How well do first-principles methods describe InF3 (R-3c)?

### Lattice constant a
| source | value | notes |
|---|---|---|
| MS2 | 5.382 Å | calculated |
| HSEsol | 5.52 Å | calculated |
| DFT-LDA | 5.084 Å | calculated |
| HSE06 hybrid DFT | 5.622 Å | calculated |
| r²SCAN+D3 | 5.202 Å | calculated |
| optB86b-vdW | 5.198 Å | calculated |
| r²SCAN0 | 5.431 Å | calculated |
| vdW-DF3-opt2 | 5.205 Å | calculated |
| PBE0 | 5.631 Å | calculated |
| DFT (PBE) | 5.544 Å | calculated |
| DFT (PBEsol) | 5.406 Å | calculated |
| r2SCAN meta-GGA | 5.248 Å | calculated |
| B3LYP | 5.687 Å | calculated |
| HSE06+D3 | 5.316 Å | calculated |
| measured | 5.419 Å | VF3 type |
| measured | 5.41 Å | diffraction |

### Density
| source | value | notes |
|---|---|---|
| PBE0 | 4.34 g/cm³ | calculated |
| r2SCAN meta-GGA | 4.83 g/cm³ | calculated |
| HSE06 hybrid DFT | 4.33 g/cm³ | calculated |
| r²SCAN+U | 4.82 g/cm³ | calculated |
| DFT (PBE) | 4.355 g/cm³ | calculated |
| HSE06+D3 | 4.81 g/cm³ | calculated |
| r²SCAN+rVV10 | 5.11 g/cm³ | calculated |
| DFT (PBEsol) | 4.684 g/cm³ | calculated |
| r²SCAN+U+rVV10 | 5.11 g/cm³ | calculated |
| rev-vdW-DF2 | 4.87 g/cm³ | calculated |
| measured | 4.39 g/cm³ | hexagonal, 298 K |
| measured | 4.4 g/cm³ | - |

### Heat capacity at 300 K
| source | value | notes |
|---|---|---|
| DFT (PBEsol) | 86.68 J/(K mol InF3) | calculated |
| PET-OMAD-S (machine-learned potential) | 87.52 J/(K mol InF3) | calculated |
| measured | 92 J/(mol K) | heat capacity, 298 K |